Simulation summary

monoclinic DyS6Sc2Tl3 (space group C2/m, no. 12) by r2SCAN shifted to the HSE06 gap → refractive index n along [100] at λ = 589 nm 2.89, n (E ∥ b, λ = 589 nm) 2.89, refractive index along c* at a wavelength of 589 nm 3.04
monoclinic Cu3S8Ta2Tl3 (space group C2, no. 5), Pb_Tl center, site 4c at 0.18 0.51 0.21 by r2SCAN+rVV10 with HSE06 band edges → no. of unpaired electrons for defect charge +1 0.00, no. of unpaired electrons for defect charge 0 1, no. of unpaired electrons for defect charge -1 0.00
orthorhombic perovskite AlO3Sc by r2SCAN → bulk modulus B0 229 GPa [lab value: bulk modulus = 218 GPa (isothermal equation of state from diffraction to 5.2 GPa)]
SiN2 (space group Pa-3), +2.4% uniaxial strain along [001] by HSE06 → computed Eg (direct) 7.231 eV, energy relative to the unstrained structure 8.953 meV/atom, axial stress under uniaxial loading (tensile positive) 16.44 GPa
L12 HfPt3 (space group Pm-3m, no. 221) by r2SCAN → crystal density 19.72 g/cc, ΔE vs. competing phases -143 meV/atom, cohesive energy per atom 7.00 eV per atom, DOS at EF 0.05 per eV per atom
mullite-type BiMn2O5 by r2SCAN+U → phonon contribution to the Helmholtz free energy (T = 50 K) 66 meV/atom, phonon contribution to the Helmholtz free energy (T = 100 K) 65 meV/atom, phonon contribution to the Helmholtz free energy (T = 200 K) 56 meV/atom, phonon contribution to the Helmholtz free energy (T = 298 K) 40 meV/atom, phonon contribution to the Helmholtz free energy (T = 600 K) -45 meV/atom, phonon contribution to the Helmholtz free energy (T = 1000 K) -213 meV/atom
Mg4CuZn (space group I422), (100) surface, 16.4 Å film by r2SCAN+D3(BJ) (remark: doubtful) → electronic density of states near the Fermi level (within about 0.2 eV) 0.397 states/eV per atom
ErMo2SbO9 (space group C2/c) by r2SCAN shifted to the HSE06 gap → RI at 589 nm (60° from the c axis) 2.10, n (E ∥ b, λ = 589 nm) 2.11, refractive index for 589 nm light polarised at an angle of 26° to the a-axis 2.14
K2Mo2O7 (space group C2/m) by r2SCAN → energy above the ground-state hull 32 meV/atom, cohesive energy per atom 5.20 eV per atom, crystal density 2.86 g/cc
hexagonal CuP3Sr2Zn2 (space group P63/mmc, no. 194) by r2SCAN → energy above the ground-state hull 0.0 meV/atom, cohesive energy per atom 3.46 eV per atom, crystal density 4.67 g/cc
K2LiIrBr6 (space group P-3m1) by TM → effective mass of electrons 0.86 m₀
orthorhombic CoNi3Pd (space group Imm2, no. 44), +2.4% uniaxial strain along [001], other dimensions held by EAM (force field) → energy relative to the unstrained structure 4.330 meV/atom, axial stress under uniaxial loading (tensile positive) 4.669 GPa
rhombohedral Cs4Se9Sn3Sr (space group R3, no. 146) by r2SCAN+rVV10 → bulk modulus B0 20 GPa
amorphous Sn74Hf26 oxide by r2SCAN with HSE06's shift (remark: a learned potential made the glass) → computed band gap energy by the Tauc method 2.974 eV, refractive index n at λ = 633 nm 2.068
orthorhombic Ba3O12Sn4Sr (space group Pmmm, no. 47) by r2SCAN → hole effective mass along the a axis 1.8 m₀, effective mass of holes in the b direction 2.3 m₀, hole effective mass along c 2.5 m₀
Ba2Fe7O18 (space group P-1) by HSE06 → computed bandgap 0.87 eV
tetragonal Ga2NiRh4Zn (space group P4/mmm, no. 123) by r2SCAN → real part of the dielectric constant at a wavelength of 633 nm -1.8, ε″(633 nm) 25
trigonal Al2MgSi2 (space group P-3m1, no. 164) by r2SCAN → phonon energy at 50% accumulation of the 77 K electrical resistivity 13 meV
monoclinic C2I4O2Pt2 (space group C2/c, no. 15), +1.6% biaxial strain in the (010) plane by rVV10 (remark: doubtful) → harmonic mean of the directional hole effective masses 2.017 m₀
Co2Si-type GeSr2 by HSE06 → V/N 33.9 Å3/atom [lab value: volume = 33.67 Å³/atom (diffraction)]
monoclinic CsFePuS3 (space group P21/m, no. 11) by r2SCAN+rVV10 → V/N 28.4 Å3/atom
orthorhombic CuLiZn6 (space group Pmm2, no. 25) by r2SCAN → real part of the dielectric constant at a wavelength of 633 nm 4.2, ε″(633 nm) 21
monoclinic AlLa2S6Sc (space group P21/c, no. 14) by r2SCAN → u_rms(Al) along a at 298 K 0.094 Å, rms displacement of Al along the b axis at 298 K 0.097 Å, u_rms of Al along c at 298 K 0.087 Å, u_rms(S) along a at 298 K 0.096 Å, rms displacement of S along the b axis at 298 K 0.091 Å, u_rms of S along c at 298 K 0.091 Å
L10 CoFe (space group P4/mmm) by r2SCAN → net magnetization 0.58 μB/atom [lab value: CoFe (CuZn type, Pm-3m): saturation moment per atom = 2.35 μB (0 K, ordered state)]